BeCdSe2 (Pna2_1), electrons; HSE06 + SOC; Seebeck coefficient at 300 K (doping 1e+18 per cm³) -282 μV/K; Seebeck coefficient at 300 K (doping 1e+19 per cm³) -113 μV/K; Seebeck coefficient at 300 K (doping 1e+20 per cm³) -30 μV/K
GaNb2V3 (R-3m); r2SCAN; electrons per atom (filled shells, Ga 4p) 2.5; band centre from the Fermi level (filled shells, Ga 4p) -2.85 eV
BaHfN2 (P4/nmm); HSE06; calculated band gap 2.28 eV; vs experiment: band gap 2.17 eV (polycrystal, optical absorption edge)
HfK2Li2S4 (C2/m); PET-OMAD-S+D3(BJ) (machine-learned potential); volume 19.6 Å³/atom
C10H11ClO2 (P-1); r²SCAN+rVV10; elastic constant (C11) 15.1 GPa; elastic constant (C12) 9.7 GPa; elastic constant (C13) 5.1 GPa; elastic constant (C22) 21.0 GPa; elastic constant (C23) 7.1 GPa; elastic constant (C33) 45.6 GPa
diantimony tritelluride (Fdd2); r²SCAN+rVV10; mean Bader basin volume (Sb) 26.7 Å³; mean Bader basin volume (Te) 37.9 Å³
In2SrY2 (P4/mbm); r2SCAN; formation energy -0.45 eV/atom
ZnSe/GaAs0.5625P0.4375 on ZnSe(110); HSE06 + SOC (remark: this method failed a lab check: barrier for electrons); electron barrier from the first layer into the second 0.078 eV
Ag4Ca3Si2 (C2/m); r2SCAN (remark: metallic, and in good metals electrons carry most of the heat); bulk over shear modulus 2.43; longitudinal sound speed 3.85 km/s; transverse sound speed 1.98 km/s; mean sound speed 2.22 km/s; Debye temperature 234 K; minimum lattice thermal conductivity 0.54 W/(m K)
film of WGe2 on Si(110); r²SCAN with HSE06 band edges; electron barrier 0.603 eV; hole barrier 0.516 eV
AgCoF6Fr2 (Immm); HSE06; calculated least direct gap 2.89 eV; calculated band gap with spin-orbit coupling 2.82 eV
La-438 (Fmmm), Cl substituting for O (ClO) (site 1 of 3), 1 out of 16; PBEsol+DMFT; largest lasting moment of a d shell in the paramagnet 0.649 μB; largest instantaneous moment of a d shell 1.050 μB
PdAu2Zn2 (R-3m); r2SCAN; absorption of a small sphere in water (400 to 700 nm) 26 μm²/μm³; absorption of a small sphere in water (700 to 1350 nm) 3.0 μm²/μm³
CaBi2O6 (P-31m), -1% biaxial strain in the (0001) plane; PBEsol; lowest optical phonon at the zone centre (negative if imaginary) 70.74 cm⁻¹
hafnium zirconate (Pc), Y substituting for Zr neighboring the H interstitial (Y(Zr)–H(i)), ordered alloy; HSE06 (remark: shallow levels aren't counted); highest stable charge 1 e; lowest stable charge -2 e
Br4InNa2Tl (P2/m); PBEsol; lowest optical phonon at the zone centre (negative if imaginary) 28.56 cm⁻¹; mean electronic relative permittivity 4.149; long-wavelength refractive index (mean over directions) 2.037
Cl2F4Rb2Zr (C2/m); r2SCAN; calculated smallest direct gap 5.646 eV
GeInTe3 (P-31m); r²SCAN shifted to the HSE06 gap + SOC; refractive index at 589 nm (across c) 4.51; refractive index at 589 nm (along c) 3.33
LaO8V2Y (I-4); PET-OMAD-S (machine-learned potential); shear modulus (Hill average) 47.50 GPa; Young's modulus (Hill average) 127.0 GPa; highest zone-centre vibration of the computed cell 812.1 cm⁻¹; energy of mixing from YVO4 and LaVO4 in the I41/a structure 18.12 meV/atom; Poisson's ratio (Hill average) 0.337; longitudinal speed of sound in a polycrystal 6.178 km/s
alpha-silver antimony disulfide (C2/c), electrons; r²SCAN + SOC; highest power factor over relaxation time (300 K) 8.0 ×10¹⁰ W/(m K² s); highest power factor over relaxation time (600 K) 16 ×10¹⁰ W/(m K² s); highest power factor over relaxation time (900 K) 22 ×10¹⁰ W/(m K² s)
AlCrS3 (Cmc2_1), at the lattice parameters of CrAlSe3; r²SCAN+rVV10; lowest optical phonon at the zone centre (negative if imaginary) 72.86 cm⁻¹
Ca3Pd8Sr (R3m); r2SCAN; formation energy -0.70 eV/atom
GeMoZr (Pnma), (100) surface plane, 14.0 Å thick; SCAN+rVV10; work function 3.15 eV
Bi4V2O11 (P1); r2SCAN; elastic constant (C45) -2.4 GPa; elastic constant (C46) -7.0 GPa; elastic constant (C56) 1.5 GPa
NaNbO6W (P-42_1m), (001)-plane biaxial strain: -1%; GLLB-SC; calculated band gap 4.72 eV
SnV3 (Pm-3n), (111) surface plane, a half-occupied layer of Sn termination above 3 V; r2SCAN; work function 4.08 eV
Al2Co2NiTi (Amm2); LDA; density of states within about 0.2 eV of the Fermi level 0.676 states/eV per atom
β-mercury(II) sulfide (F-43m); HSE06 + SOC; electron density of states mass 0.047 m_e; effective density of conduction states at 300 K 2.5e+17 per cm³; hole mass 0.71 m_e; hole density of states mass 1.1 m_e; effective density of valence states at 300 K 2.8e+19 per cm³
SrAg2GaGe (I4mm); OFR2; calculated band gap 0.00 eV
Ca2Ga3Ni2 (C2/m); r2SCAN; elastic constant (C11) 106 GPa; elastic constant (C12) 43.6 GPa; elastic constant (C13) 31.5 GPa; elastic constant (C22) 157 GPa; elastic constant (C23) 66.9 GPa; elastic constant (C33) 153 GPa
MnS2Te (R-3m), (0001)-plane biaxial strain: -1%; PBEsol; energy relative to the unstrained cell 1.972 meV/atom; mean in-plane stress, positive in tension -1.654 GPa
Ga2AlAs3 (P31m); r²SCAN+rVV10; formation energy -0.48 eV/atom